At the HSE06+D3 level, WB4 (P63/mmc) shows a K0 of 331 GPa. In experiments on WB4 (hexagonal hP10, P63/mmc), the bulk modulus is 262.5 GPa (single crystal, 295 K, single-crystal X-ray diffraction under pressure to 54 GPa).
According to r2SCAN+rVV10, Ba12Pd5Cu (C2/m) has a K0 of 13 GPa.
At the r²SCAN level, monoclinic OsGe2 (C2/m) shows a K0 of 181 GPa.
At the r²SCAN level, orthorhombic CdCr2SeS3 (Imm2) shows a K0 of 84 GPa.
At the r²SCAN level, V12IrSn3 (Pmmm) shows a K0 of 140 GPa.
According to r²SCAN, rhombohedral MnCo4Ga3 (R-3m) has a K0 of 168 GPa.
According to r²SCAN, V33Cr3B16As6 (I4) has a K0 of 245 GPa.
At the r2SCAN+rVV10 level, monoclinic BaC2S2O6F6 (C2/c) shows a K0 of 16 GPa.
According to r²SCAN, YSnF7 (P21/c) has a K0 of 53 GPa.
According to SevenNet-l3i5 (machine-learned potential), monoclinic Ti2Ta5W (C2) has a K0 of 181 GPa.
At the r²SCAN level, tetragonal Sc5Mg2Rh2Au (P4/mbm) shows a K0 of 83 GPa.
At the r²SCAN level, Co2Ru (Fd-3m) shows a K0 of 243 GPa.
According to r²SCAN, monoclinic Ir2PtGe4 (C2/m) has a K0 of 137 GPa.
At the r²SCAN level, orthorhombic Ca3Pd4Al4 (Immm) shows a K0 of 85 GPa.
At the r²SCAN level, Sc5Pt6In (Immm) shows a K0 of 148 GPa.
According to PET-OMAD-S (machine-learned potential), infinite-layer SrCuO2 (P4/mmm) has a K0 of 119 GPa.
According to MACE-MPA-0 (machine-learned potential), monoclinic PbSi4O9 (C2) has a K0 of 137 GPa.
At the PET-OMat-S (machine-learned potential) level, hexagonal VMoSi (P-62m) shows a K0 of 210 GPa.
According to r²SCAN, orthorhombic DyRu2B (Pnma) has a K0 of 172 GPa.
According to r²SCAN, orthorhombic SmCrS3 (Pnma) has a K0 of 96 GPa.
At the r2SCAN+U level, triclinic MnNbO3 (P-1) shows a K0 of 163 GPa.
According to r2SCAN+rVV10, monoclinic Tl3Cu3Ta2S8 (C2) has a K0 of 26 GPa.
According to r2SCAN+rVV10, Y4SbSe3 (I4/mmm) has a K0 of 80 GPa.
At the GGA-PBEsol level, rhombohedral ordered Hg0.75Mg0.25S0.25Te0.75 (R3m) shows a K0 of 42 GPa.
At the GGA-PBEsol level, rhombohedral AgInAu2Sn2 (R3m) shows a K0 of 82 GPa.
According to r²SCAN, MgPd3In2 (P-3m1) has a K0 of 126 GPa.
According to r²SCAN, PrPdSn (P-62m) has a K0 of 93 GPa.
At the HISS level, tetragonal ordered TiSi0.5Ge0.5O4 (I-4m2) shows a K0 of 266 GPa.
According to r2SCAN+rVV10, ThSiO4 (P21/c) has a K0 of 169 GPa.
At the r2SCAN+rVV10 level, hexagonal Tl5Sn3Br12 (P-62m) shows a K0 of 20 GPa.
At the GGA-PBEsol level, cubic ScCoCuSn (F-43m) shows a K0 of 137 GPa.
At the r²SCAN level, Nb7Fe6B8 (P6/m) shows a K0 of 233 GPa.